{"formula": "YP (Fm-3m, 8 atoms per cell, diffraction)", "source": "experimental", "unit cell volume": "180.6 Å³, or 22.57 Å³ per atom"}
{"formula": "LiEu2Ge3 (Pnnm, 24 atoms per cell, 293 K, diffraction)", "source": "experimental", "unit cell volume": "583 Å³, or 24.29 Å³ per atom"}
{"formula": "BaB2F8 (C2/m, Z = 2, 200 K, diffraction)", "source": "experimental", "unit cell volume": "277.3 Å³, or 12.61 Å³ per atom"}
{"formula": "KHgC3N3O3 (Pnma, Z = 4, diffraction)", "source": "experimental", "unit cell volume": "718.7 Å³, or 16.33 Å³ per atom"}
{"formula": "GeTe (NaCl type, Fm-3m, Z = 4, 663 K, Te-rich side)", "source": "experimental", "unit cell volume": "215.1 Å³, or 26.89 Å³ per atom"}
{"formula": "ThMo6S8 (rhombohedral, R-3, 45 atoms per cell, hexagonal axes)", "source": "experimental", "unit cell volume": "806.5 Å³, or 17.92 Å³ per atom"}
{"formula": "MnSe (F-43m, Z = 4, diffraction)", "source": "experimental", "unit cell volume": "197.1 Å³, or 24.64 Å³ per atom"}
{"formula": "LaZnAsO (P4/nmm, Z = 2, powder, X-ray diffraction)", "source": "experimental", "unit cell volume": "152.8 Å³, or 19.10 Å³ per atom"}